Compound  Symmetry  Method  Bulk elastic modulus [GPa]  experimental value
BeZnCd4Se6  No. 8  HSE  56  -
Li2BeSiS4  No. 82  r²SCAN  54  -
Ta4W3Al  Pmmm  MACE-MPA-0 (machine-learned potential)  253  -
ordered Hf0.5Zr2.5Zn2  No. 123  r²SCAN  111  -
LaLuScAu3  I4/mmm  MACE-MPA-0 (machine-learned potential)  84  -
Rh6Al5Si  Immm  r²SCAN  219  -
Na2CdSnCl6  No. 146  GGA-PBEsol  29  -
TaNbMo2C2  P3m1  MACE-MPA-0 (machine-learned potential)  275  -
Ta2CrSi2C5  No. 156  PET-OMat-S (machine-learned potential)  187  -
tetragonal BaMoO4  -  r2SCAN+D3  66  bulk modulus = 56 GPa (scheelite, high-pressure synchrotron powder X-ray diffraction)
La3Zn3Ge2SbO14  P321  r²SCAN  118  -
MgMn6GaGe5  Cm  r²SCAN  78  -